As measured, MgSe (Fm-3m) has a bulk modulus of 62.8 GPa (powder, energy-dispersive X-ray diffraction under pressure).
Q: What does r2SCAN+rVV10 give for MgSe in P63/m?
A: The calculated least direct gap slope with log volume is -4.09 eV and the hydrostatic bulk modulus is 36.9 GPa.